Calculated properties

GdAu2In (Fm-3m) was studied in r²SCAN, where its ħω_p (intraband, unscreened) equals 5.71 eV, its lowest plasmon excitation energy equals 12.28 eV, its −ε′/ε″ (633 nm) equals 0.87, its percentage of solar radiation absorbed by an opaque slab equals 30 %, its visible light transmittance of a 10 nm film equals 35 % and its average imaginary part of the interband relative permittivity (800–2500 nm) equals 43.
Pd6B (Fddd) was studied in r²SCAN, where its spectral reflectance R(λ) at 450 nm equals 57 %, its spectral reflectance R(λ) at 550 nm equals 60 %, its spectral reflectance R(λ) at 633 nm equals 63 % and its spectral reflectance R(λ) at 650 nm equals 64 %.
C6H6BClO2 (P21/c) was studied in r2SCAN+rVV10, where its energy above hull (E_hull) equals 185 meV atom⁻¹, its cohesive energy of the solid equals 5.09 eV/atom and its density ρ equals 1.49 g cm⁻³.
Within r2SCAN-L, VSnO4 (Pmc21, no. 26) is found to have a largest single-site spin moment (m_max) of 1.027 μ_B.
Within r²SCAN, the 119Sn Mössbauer spectrum of Mn4Pt15Sn (P4/mmm, no. 123) is found to have a Sn isomer shift relative to CaSnO3 or SnO2 of 1.40 mm/s, a ΔE_Q(Sn) of -0.17 mm/s, an EFG tensor eigenvalue V_zz for Sn of 2.11 ×10²¹ V/m² and a quadrupole asymmetry parameter for tin of 0.00.
Ca5CAs2 (P21/m, no. 11) was studied in r²SCAN (remark: the magnetic order is undecided), where its magnetization M equals 0.01 μB/atom.
Within HSE, P vacancy in AgPS (Pnma) is found to have a trap level E_t − E_v (+/0) of 0.50 eV, a trap depth E_c − E_t (+/0) of 0.39 eV, a trap level E_t − E_v (0/−) of 0.71 eV and a trap depth E_c − E_t (0/−) of 0.18 eV.
The Al_Zn defect in ordered ZnSe0.5S0.5 (P-4m2, no. 115) (in the growth that favours it most) was studied in r2SCAN with HSE06 band edges, where its formation energy at the VBM for charge state +1 equals -1.57 eV, its formation energy at the VBM for charge state 0 equals 1.15 eV and its formation energy at the VBM for charge state -1 equals 4.46 eV.
Within HSE06 with spin-orbit coupling, 1T-TiS2 is found to have an E_inv (HSE06, negative for inverted bands) of 1.07 eV, a HSE06+SOC band gap of 0.44 eV and a topologically nontrivial band gap calculated with HSE06 of 0.00 eV.
Within r²SCAN, the random-alloy phase of Zr2.5Sc2.5Si3 (P63/mcm, no. 193) is found to have an alloy formation energy relative to the end members of 12.5 meV atom⁻¹, a mixing enthalpy interaction parameter of 0.080 eV per shared site, a density ρ of 4.54 g cm⁻³ and an excess volume over the linear Vegard interpolation between end members of -0.4 %.
Within HSE, CuScS2 (P3m1) is found to have a calculated band gap E_g of 1.89 eV. Measurements on CuScS2 (P3m1) find a band gap of 2.05 eV (powder, diffuse reflection spectroscopy).
Within r2SCAN+rVV10, K2CeMgSe4 (P2/m, no. 10) is found to have a hole effective mass at 7 degrees from the crystallographic a direction of 1.2 m₀, a hole mass along the b-axis of 3.9 m₀ and an effective mass of holes at 7° to the ab-plane normal of 4.9 m₀.
a TiAl(101)/β-gallia-structured Ga2O3(100) stack was studied in r2SCAN+rVV10, where its metal–substrate distance equals 1.69 angstrom.
NaCa6TiSi4O16(O2) (P-1, no. 2) was studied in r²SCAN, where its Ti quadrupolar coupling constant C_Q (absolute value) equals 59.1 MHz and its frequency of the uppermost Ti NQR line equals 12.6 MHz.
Free carriers (electrons) in Tl3TaSe4 (I-43m, no. 217) was studied in HSE06 with spin–orbit coupling, where its 600 K Seebeck coefficient when doped to 1e+18 carriers per cubic centimeter equals -642 μV K⁻¹, its 600 K Seebeck coefficient when doped to 1e+19 carriers per cubic centimeter equals -444 μV K⁻¹, its 600 K Seebeck coefficient when doped to 1e+20 carriers per cubic centimeter equals -258 μV K⁻¹ and its 600 K Seebeck coefficient when doped to 1e+21 carriers per cubic centimeter equals -121 μV K⁻¹.
Ba2Zn2P2O (C2/m, no. 12) was studied in r²SCAN, where its rms vibrational amplitude of P in the a direction at 298 K equals 0.092 angstrom, its √⟨u_b²⟩ of P at 298 K equals 0.084 angstrom, its r.m.s. amplitude of thermal vibration of P along the c-axis at T = 298 K equals 0.093 angstrom, its rms vibrational amplitude of O in the a direction at 298 K equals 0.084 angstrom, its √⟨u_b²⟩ of O at 298 K equals 0.109 angstrom and its r.m.s. amplitude of thermal vibration of O along the c-axis at T = 298 K equals 0.109 angstrom.